Simulation summary

When Ba2GdSbO6 (Fm-3m) is measured, the band gap is 4.46 eV (UV-Vis reflectance). When Ba2GdSbO6 double perovskite is calculated with HSE, the calculated direct band gap is 5.63 eV.
When Sr2PdZrO6 (P21/c) is calculated with HSE, the calculated direct band gap is 2.97 eV and the calculated E_gap with SO coupling is 2.93 eV.
We ran HSE on Mn3Cr(PO4)4 (#6) and found that its calculated direct band gap is 2.81 eV.
Measurements on Bi2OS2 (P4/nmm) find a band gap of 0.99 eV (tetragonal layered, CeOBiS2 type, powder, diffuse reflectance). We ran HSE on Bi2OS2 (#129) and found that its calculated direct band gap is 1.31 eV.
When BaFeN2 (barium iron nitride) (#15) is calculated with HSE, the calculated direct band gap is 1.23 eV.
We ran HSE on CsInUBr6 (cesium indium uranium bromide) (#163) and found that its calculated direct band gap is 2.57 eV.
We ran HSE on LiN2HO6 (#15) and found that its calculated direct band gap is 5.20 eV and its calculated E_gap with SO coupling is 5.20 eV.
When BaZnCl4 (barium zinc chloride) (#60) is calculated with r2SCAN+rVV10, the calculated direct band gap is 5.37 eV.